Calculated properties

crystal & space group & system & method & remark & result & experiment \\
\hline
LaCuTe2 & P2/m & - & r²SCAN+rVV10 & - & vibrational entropy S_vib at T = 50 K 29.2 J/(mol K); vibrational entropy S_vib at T = 100 K 76.0 J/(mol K); vibrational entropy S_vib at T = 200 K 137.6 J/(mol K); vibrational entropy S_vib at T = 298 K 176.0 J/(mol K); vibrational entropy S_vib at T = 600 K 244.8 J/(mol K); vibrational entropy S_vib at T = 1000 K 295.6 J/(mol K) & - \\
ZrNi4 & No. 12 & - & DFT (r2SCAN) & - & energy above the ground-state hull 2 meV per atom; energy of cohesion 5.22 eV/atom; total DOS at the Fermi energy 0.90 per eV per atom; bare Sommerfeld coefficient 10.55 mJ/(mol K²); crystallographic density D_x 8.63 g cm⁻³ & ZrNi4 (phase not stated): density = 8.4 g/cm³ \\
Sr2Ir2InSn3 & No. 8 & - & DFT (r2SCAN) & - & energy above the ground-state hull 0.0 meV per atom; energy of cohesion 4.35 eV/atom; total DOS at the Fermi energy 0.44 per eV per atom; bare Sommerfeld coefficient 8.24 mJ/(mol K²); crystallographic density D_x 8.80 g cm⁻³; E_form (SOC) -0.586 eV/atom & - \\
ferrous pseudobrookite (FeTi2O5) & - & - & a learned potential, harmonic, on a structure that the potential relaxed and DFT didn't & - & ω_upper/ω_lower of the lowest phonon gap (MLIP, 1 if none) 1; ZPE (MLIP) 70.6 meV per atom; MLIP vibrational entropy S_vib at 298 K 139.2 J/(mol K) & - \\
Y2CoNi4Sn3 & No. 115 & - & PBEsol+DMFT & - & coefficient of the T-linear term in the electronic heat capacity 66.42 mJ/(mol K²) & - \\
alpha-Bi2O2(SeO3) & - & - & r²SCAN+rVV10, harmonic & - & upper edge divided by lower edge of the lowest-frequency gap in the r2SCAN phonon spectrum (set to 1 without a gap) 1.05; vibrational zero-point energy at the r²SCAN level 54.6 meV per atom; harmonic vibrational entropy at 298 K from r2SCAN 221.6 J/(mol K) & standard entropy = 240 J/(mol K) (polycrystal, 298.15 K, decomposition equilibrium) \\
TiOS & I4/m & - & r²SCAN+rVV10, harmonic & - & upper edge divided by lower edge of the lowest-frequency gap in the r2SCAN phonon spectrum (set to 1 without a gap) 1; vibrational zero-point energy at the r²SCAN level 56.2 meV per atom; harmonic vibrational entropy at 298 K from r2SCAN 63.9 J/(mol K) & - \\
melt-quenched amorphous As33Ga12Se55 & - & - & r²SCAN+rVV10 & a learned potential made the glass & vibrational entropy S_vib at 300 K 4.87 k_B per atom; energy of zero-point motion 26.9 meV per atom & - \\
Ba3Au4Al4 & No. 63 & - & DFT (r2SCAN) & - & energy above the ground-state hull 8 meV per atom; energy of cohesion 3.79 eV/atom; total DOS at the Fermi energy 0.43 per eV per atom; bare Sommerfeld coefficient 11.2 mJ/(mol K²); crystallographic density D_x 7.75 g cm⁻³; E_form (SOC) -0.712 eV/atom & - \\
CaHg4F12 & No. 139 & - & DFT (r2SCAN) & - & energy above the ground-state hull 63 meV per atom; energy of cohesion 2.71 eV/atom; total DOS at the Fermi energy 0.31 per eV per atom; bare Sommerfeld coefficient 12.4 mJ/(mol K²); crystallographic density D_x 5.81 g cm⁻³; E_form (SOC) -1.855 eV/atom & - \\
Fe & No. 225 & at 2.5 GPa & PET-OMAD-S (machine-learned potential) & - & mean linear expansion coefficient α at 300 K 11.11 ×10⁻⁶ K⁻¹; overall Grueneisen parameter (T = 300 K) 2.732; Cp (300 K) 23.21 J/(mol K); standard entropy at 298.15 K 24.55 J/(mol K) & Fe (Im-3m) at ambient pressure: Grüneisen parameter = 1.7 (298 K, from compiled expansion), heat capacity = 25 J/(mol K); Fe (alpha, Im-3m) at ambient pressure: standard entropy = 27.32 J/(mol K); Fe (bcc, Im-3m) at ambient pressure: linear thermal expansion coefficient = 12 10⁻⁶/K (298 K) \\
LaYRu2Si4 & Pm & - & DFT (r2SCAN) & - & energy above the ground-state hull 3 meV per atom; energy of cohesion 5.80 eV/atom; total DOS at the Fermi energy 0.41 per eV per atom; bare Sommerfeld coefficient 7.68 mJ/(mol K²); crystallographic density D_x 6.12 g cm⁻³ & - \\